Simulation summary

magnesium carbodiimide [R-3m], (11-20) plane strained biaxially by -0.5% by DFT-HSE06 → computed Eg (direct) 5.853 eV, hole effective mass (harmonic mean over directions) 1.109 m_e, strain-induced change in total energy 0.505 meV/atom, direction-averaged in-plane stress σip (positive for tension) -1.492 GPa
AgCNS [C2/c], strained +3% in shear between [010] and [100] by DFT-PBEsol → computed Eg (direct) 2.481 eV
lithium hexahydridoplatinate(IV) [Fm-3m] by DD-RSH-CAM → computed Eg (direct) 6.385 eV
LiTlBr2Cl2 [Cm] by HSE06+D3 → computed Eg (direct) 2.661 eV, hole effective mass (harmonic mean over directions) 0.977 m_e
ordered MgSe0.75Te0.25 [Cm], uniaxial [010] strain of -1% by PBEsol+D3(BJ)-ATM → computed Eg (direct) 1.859 eV
c-boron monoarsenide, at a pressure of 6 GPa by AM05 → computed Eg (direct) 3.280 eV; vs experiment: BAs (zinc blende, F-43m) at ambient pressure: smallest direct gap 4.12 eV (300 K, spectroscopic ellipsometry)
cadmium diphosphate [C2/m] by DFT-HSE06 → computed Eg (direct) 5.479 eV, hole effective mass (harmonic mean over directions) 1.390 m_e
ordered MgSe0.5Te0.5 [R-3m] by DFT-PBEsol → computed Eg (direct) 1.314 eV
LaLuV2O8 [I-4m2], (100) plane strained biaxially by -0.8% by DFT-HSE06 → computed Eg (direct) 4.525 eV
AgAlO2 [P63/mmc], +1.2% shear strain between [11-20] and [1-100] by DFT-HSE06 → computed Eg (direct) 4.192 eV, strain-induced change in total energy 0.672 meV/atom, shear stress τ 1.322 GPa
Zr2Hf2PtSe10 [P3m1], uniaxial [11-20] strain of +1.5% by BEEF-vdW → computed Eg (direct) 0.783 eV
RbK2NaBr4 [P2/m] by DFT-HSE06 → computed Eg (direct) 5.329 eV
Cd2SnSiN4 [I-4], fixed Zn2SnSiN4 cell by DFT-HSE06 → computed Eg (direct) 2.675 eV
Cd3Zn3SeTe5 [P3m1], at a pressure of 1 GPa by DFT-HSE06 → computed Eg (direct) 1.197 eV
potassium antimony hexafluoride [R-3], fixed KUF6 cell by PBEsol+SOC → computed Eg (direct) 4.870 eV
Cs2HfO3 [Cmce] by DFT-HSE06 → computed Eg (direct) 4.908 eV
CO2 [Pbcn], at 4.5 GPa by DFT (LDA) → computed Eg (direct) 6.786 eV
silicon(IV) selenide [P3221] by N12-SX → computed Eg (direct) 2.772 eV
(100)-oriented BeZnS2 surface [Pna21], thickness t = 12.4 Å by DFT-r2SCAN → computed Eg (direct) 3.744 eV
Ca2SnTe3 [Immm], uniaxial [010] strain of +1% by DFT-r2SCAN → computed Eg (direct) 1.440 eV
potassium monouranate [I4/mmm] by r²SCAN+D3(BJ) → computed Eg (direct) 2.300 eV
CsScO2 [P4/nmm] by B1WC → computed Eg (direct) 5.070 eV
ordered In0.25Ga0.75N [Amm2] by r²SCAN0 → computed Eg (direct) 2.929 eV; vs experiment: In0.25Ga0.75N (alloy, wurtzite, P63mc): band gap 2.71 eV (film, spectroscopic ellipsometry)
dolomite-type BaB2SnO6, (0001) plane strained biaxially by -0.5% by DFT-r2SCAN → computed Eg (direct) 4.877 eV
Nb2Mo2O11 [R-3m], freestanding sheet, 1-layer by HSE12 → computed Eg (direct) 4.167 eV
Cs2BaZn2S4 [C2/m], on the lattice of Cs2BaZn2Se4 by DFT-HSE06 → computed Eg (direct) 3.139 eV
InGa4AsSb4 [Cm] by DFT-HSE06 → computed Eg (direct) 0.442 eV
Rb4HCl2Br [P2/m], fixed Cs4HCl2Br cell by PBEsol0 → computed Eg (direct) 4.756 eV
Ba2HfZrO6 [P4/mmm], -2.4% biaxial strain parallel to (001), zero out-of-plane strain by DD-RSH-CAM → computed Eg (direct) 6.048 eV
CsSnH [Ama2] by GW (G0W0 from r²SCAN) → computed Eg (direct) 1.564 eV
BaSrAgAs [F-43m] by DFT-HSE06 (remark: doubtful) → computed Eg (direct) 0.927 eV
Zn2InNO2 [Cmc21] by DFT-HSE06 → computed Eg (direct) 1.679 eV